First-principles data

- V2RhIrGe2 (Pm): DFT-r2SCAN number of 3d electrons per vanadium atom in filled states 3.8, centre of gravity of the occupied V 3d states with respect to the top of the valence band -1.61 eV, number of 4d electrons per rhodium atom in filled states 8.3, centre of gravity of the occupied Rh 4d states with respect to the top of the valence band -3.22 eV, number of 5d electrons per iridium atom in filled states 7.9, centre of gravity of the occupied Ir 5d states with respect to the top of the valence band -3.41 eV
- YRh (#194): optPBE-vdW volume per atom 22.5 Å^3/atom; vs experiment: YRh (Pm-3m): volume 19.77 Å³/atom (diffraction)
- TlPuSn2Cl8 (#2), 119Sn Mössbauer parameters: DFT-r2SCAN Sn isomer shift relative to CaSnO3 or SnO2 3.94 mm/s, quadrupole splitting (QS) at the Sn site 1.27 mm/s, EFG Vzz (Sn) -15.2 ×10²¹ V/m², Sn quadrupolar asymmetry parameter ηQ 0.27
- La2CoMnO6 (#148), (11-20) face, 5.5 Å thick layer: DFT-r2SCAN mean nearest-neighbour distance 1.972 Å, height difference between the highest and lowest nuclei in the film 4.672 Å, shortest interatomic contact 1.804 Å
- Dy5Ni2Sb (#140): DFT-r2SCAN root-mean-square displacement of dysprosium along the c axis at 298 K 0.104 Å, r.m.s. amplitude of thermal vibration of Dy transverse to the c-axis at T = 298 K 0.124 Å, root-mean-square displacement of nickel along the c axis at 298 K 0.107 Å, r.m.s. amplitude of thermal vibration of Ni transverse to the c-axis at T = 298 K 0.120 Å, root-mean-square displacement of antimony along the c axis at 298 K 0.088 Å, r.m.s. amplitude of thermal vibration of Sb transverse to the c-axis at T = 298 K 0.100 Å
- Ca3SiO(110) on CaF2(111), fit 3: r²SCAN+rVV10 interface separation energy 0.627 J m⁻², minimum interfacial distance 2.35 Å, interfacial dipole 0.696 eV
- MnScAlSe4 (P3m1): r²SCAN+rVV10 bulk elastic modulus 43 GPa
- TiPtCo2Si4 (Pm): MACE-MPA-0 (machine-learned potential) volume per atom 13.5 Å^3/atom
- Hf2Ni3Zn2 (#166): DFT-r2SCAN calculated VBM–CBM gap 0.00 eV
- ScAu2Ga (#194): DFT-r2SCAN 3d-projected local density of states at the Fermi level per eV per scandium atom 0.98, 5d-projected local density of states at the Fermi level per eV per gold atom 0.14, 4s-projected local density of states at the Fermi level per eV per gallium atom 0.037, 4p-projected local density of states at the Fermi level per eV per gallium atom 0.58
- Zr2NbCo2 (#71): DFT-r2SCAN (remark: metallic, and in good metals electrons carry most of the heat) Pugh's ratio B/G 3.70, P-wave velocity VP 5.31 km s⁻¹, shear-wave speed cs 2.37 km s⁻¹, average speed of sound 2.67 km s⁻¹, T_Debye 310 K, minimum phonon thermal conductivity 0.85 W/mK
- Y5AuSn3 (#193): DFT-r2SCAN EFG Vzz (Sn) 11.1 ×10²¹ V/m², Sn quadrupolar asymmetry parameter ηQ 0.11
- La2Zr2O7 (Fd-3m), holes: r²SCAN with spin–orbit coupling Seebeck coefficient S at T = 600 K and doping concentration 1e+18 cm⁻³ 789 μV/K, Seebeck coefficient S at T = 600 K and doping concentration 1e+19 cm⁻³ 590 μV/K, Seebeck coefficient S at T = 600 K and doping concentration 1e+20 cm⁻³ 392 μV/K, Seebeck coefficient S at T = 600 K and doping concentration 1e+21 cm⁻³ 197 μV/K
- Pd3Pb (Pm-3m): DFT-r2SCAN length of lattice vector a 4.071 Å; vs experiment: a = 4.031 Å (296 K, powder XRD)
- BaPt2InSn (#11): DFT-r2SCAN elastic modulus c44 23.6 GPa, elastic modulus c55 28.0 GPa, elastic modulus c66 10.9 GPa, elastic modulus c15 4.6 GPa, elastic modulus c25 -4.0 GPa, elastic modulus c35 1.2 GPa
- K2Zr(BO3)2 (#166), O-site N (N(O)), in the growth limit that most favours this defect: r²SCAN with HSE06 band edges E_form (EF at midgap) 1.81 eV
- C2/m BaBiO3(001) on I41/amd GdVO4(110): r²SCAN+rVV10 interface separation energy 0.964 J m⁻², minimum interfacial distance 2.24 Å, interfacial dipole -1.98 eV
- Sr2OTe (#129): DFT-r2SCAN bulk elastic modulus 47 GPa
- BaCaZn2Si2 (#164): DFT-r2SCAN elastic modulus c11 131 GPa, elastic modulus c12 19.1 GPa, elastic modulus c13 33.1 GPa, elastic modulus c33 67.2 GPa, elastic modulus c44 39.1 GPa, elastic modulus c14 6.4 GPa
- Mn2CoNi (#225): DFT-r2SCAN magnetization M 2.27 μ_B/atom
- Ba2SrAg6 (#191): DFT-r2SCAN resistivity–mean free path product along the worst axis 33.1 ×10⁻¹⁶ Ω m²
- La2ScPt2 (#127): DFT-r2SCAN cohesive energy per atom with spin-orbit coupling (SOC) 5.40 eV atom⁻¹
- Sr2CaMoO6 (Fm-3m): DFT-HSE06 calculated direct gap Eg^dir 3.49 eV, bandgap calculated with spin–orbit coupling (SOC) 3.41 eV; vs experiment: Sr2CaMoO6 (P21/c): optical gap 2.7 eV (at room temperature, from the onset of optical absorption)
- jamesonite (Pb4FeSb6S14): B3LYP (remark: it relaxed far from the starting structure) volume per atom 28.1 Å^3/atom; vs experiment: volume 24.27 Å³/atom (296 K, diffraction)
- MnFeCo2P2 (#26): DFT-r2SCAN 3d-projected local density of states at the Fermi level per eV per manganese atom 0.16, 3d-projected local density of states at the Fermi level per eV per iron atom 0.23, 3d-projected local density of states at the Fermi level per eV per cobalt atom 0.27, 3p-projected local density of states at the Fermi level per eV per phosphorus atom 0.047
- La3RhTe2 (#139), lattice fixed to that of La3RhSe2: DFT-PBEsol density of states within about 0.2 eV of the Fermi energy 0.891 states/eV per atom
- Li2PbGeSe4 (#8): DFT-r2SCAN volume per atom 24.4 Å^3/atom
- CuAl2Cr3Se8 (#160): DFT-r2SCAN separation of the two highest valence bands in the VBM spin channel 0.00 eV
- CaGaSn (P63/mmc): r²SCAN with spin–orbit coupling (remark: The undoped crystal's own electrons and holes change the coefficient by 10 μV/K or more up to 10²⁰ per cm³ at 300 K, up to 10²⁰ at 600 K and up to 10²¹ at 900 K, and the second set's often at heavier doping and lower temperature too. Those values, of which some even have their sign reversed, hang on the overlap, and on giving electrons and holes the same relaxation time. r2SCAN can close a real gap. HSE06 gives these bands no gap) thermoelectric power of the undoped crystal at 300 K -12 μV/K, thermoelectric power of the undoped crystal at 600 K -26 μV/K, thermoelectric power of the undoped crystal at 900 K -36 μV/K
- RbTcF5 (#15): DFT-r2SCAN mean Rb Bader volume 25.8 Å³, mean Tc Bader volume 10.6 Å³, mean F Bader volume 15.9 Å³
- Ba2Ti3S8 (#12): r²SCAN with spin–orbit coupling spin splitting of the valence band 0.00 meV, valence-band linear Rashba/Dresselhaus spin-splitting coefficient 0.00 eV Å, conduction-electron spin splitting 0.00 meV, coefficient α of the linear-in-k spin splitting in the conduction band 0.00 eV Å
- Mn2H2I7 (#1): r²SCAN+U+rVV10 volume per atom 32.3 Å^3/atom